Computed values

In3AlAs4 in R3m | PET-OMAD-S (machine-learned potential) | directionally averaged lattice thermal conductivity κ_L at 300 K 13.55 W/m·K | κ_lat ⊥ c at 300 K 15.44 W/m·K | mean κ_lat of the monoisotopic crystal at T = 300 K 13.56 W/m·K
2H-ScCuO2, [0001], [11-20] shear strain component = +3.38% | r²SCAN (remark: doubtful: differences from other cells or methods may come from unequal k-meshes, smearings or other settings) | directionally averaged lattice thermal conductivity κ_L at 300 K 23.38 W/m·K | κ_lat ⊥ c at 300 K 20.74 W/m·K | lattice thermal conductivity parallel to c (300 K) 28.67 W/m·K | mean κ_lat of the monoisotopic crystal at T = 300 K 24.03 W/m·K
Li2Cd2PAs in R3m | r²SCAN | directionally averaged lattice thermal conductivity κ_L at 300 K 4.105 W/m·K | κ_lat ⊥ c at 300 K 4.285 W/m·K | lattice thermal conductivity parallel to c (300 K) 3.745 W/m·K | mean κ_lat of the monoisotopic crystal at T = 300 K 4.181 W/m·K
wurtzite beryllia in P6_3mc, [0001], [1-100] shear strain component = +5.4% | PET-OMAD-S (machine-learned potential) | directionally averaged lattice thermal conductivity κ_L at 300 K 313.5 W/m·K | κ_lat ⊥ c at 300 K 316.8 W/m·K | lattice thermal conductivity parallel to c (300 K) 306.9 W/m·K | mean κ_lat of the monoisotopic crystal at T = 300 K 319.4 W/m·K [experiment: unstrained BeO (P63mc): thermal conductivity = 2.1 W/(cm K) (density 2.8 g/cm3), thermal conductivity = 272 W/(m K) (300 K, 99.5% BeO); unstrained BeO (bromellite, P63mc): thermal conductivity = 370 W/(m K) (in the basal plane)]
ZnHg3Te4 in P-43m | PET-MAD-S 1.6 (machine-learned potential) | directionally averaged lattice thermal conductivity κ_L at 300 K 1.081 W/m·K | mean κ_lat of the monoisotopic crystal at T = 300 K 1.083 W/m·K
MgGa2Te4 in P-42m | PET-OMat-S (machine-learned potential) | directionally averaged lattice thermal conductivity κ_L at 300 K 5.688 W/m·K | κ_lat ⊥ c at 300 K 6.588 W/m·K | lattice thermal conductivity parallel to c (300 K) 3.890 W/m·K | mean κ_lat of the monoisotopic crystal at T = 300 K 5.852 W/m·K
CaMg3Si2 in Pn-3m | GGA-PBEsol | directionally averaged lattice thermal conductivity κ_L at 300 K 2.829 W/m·K | mean κ_lat of the monoisotopic crystal at T = 300 K 2.860 W/m·K
NiAs-type barium monoxide in P6_3/mmc | GGA-PBEsol | directionally averaged lattice thermal conductivity κ_L at 300 K 4.237 W/m·K | κ_lat ⊥ c at 300 K 3.927 W/m·K | lattice thermal conductivity parallel to c (300 K) 4.856 W/m·K | mean κ_lat of the monoisotopic crystal at T = 300 K 4.246 W/m·K [experiment: BaO (Fm-3m): thermal conductivity = 2.3 W/(m K) (300 K), thermal conductivity = 3 W/(m K) (ceramic, 298 K)]
InAl2PAs2 in I-4m2, -1% [110] uniaxial strain | PET-MAD-S 1.6 (machine-learned potential) | directionally averaged lattice thermal conductivity κ_L at 300 K 21.18 W/m·K | κ_lat ⊥ c at 300 K 24.69 W/m·K | mean κ_lat of the monoisotopic crystal at T = 300 K 21.22 W/m·K
1T-SnSe2 in P-3m1, at 2 GPa | PET-MAD-S 1.6+D3(BJ) (machine-learned potential) | directionally averaged lattice thermal conductivity κ_L at 300 K 6.090 W/m·K | κ_lat ⊥ c at 300 K 8.001 W/m·K | lattice thermal conductivity parallel to c (300 K) 2.267 W/m·K | mean κ_lat of the monoisotopic crystal at T = 300 K 6.216 W/m·K [experiment: SnSe2 (P-3m1) at ambient pressure: thermal conductivity = 6.9 W/(m K) (single crystal, in the basal plane, 300 K, laser flash), thermal conductivity = 0.9 W/(m K) (single crystal, along c, 300 K, laser flash)]
GaAl4N5 in I4/m | r²SCAN (remark: doubtful: two programs disagree under PBEsol) | directionally averaged lattice thermal conductivity κ_L at 300 K 30.34 W/m·K | κ_lat ⊥ c at 300 K 30.82 W/m·K | lattice thermal conductivity parallel to c (300 K) 29.40 W/m·K | mean κ_lat of the monoisotopic crystal at T = 300 K 30.56 W/m·K
Li3As (lithium arsenide) in P6_3/mmc | GGA-PBEsol (remark: doubtful) | directionally averaged lattice thermal conductivity κ_L at 300 K 3.047 W/m·K | κ_lat ⊥ c at 300 K 3.066 W/m·K | lattice thermal conductivity parallel to c (300 K) 3.011 W/m·K | mean κ_lat of the monoisotopic crystal at T = 300 K 3.060 W/m·K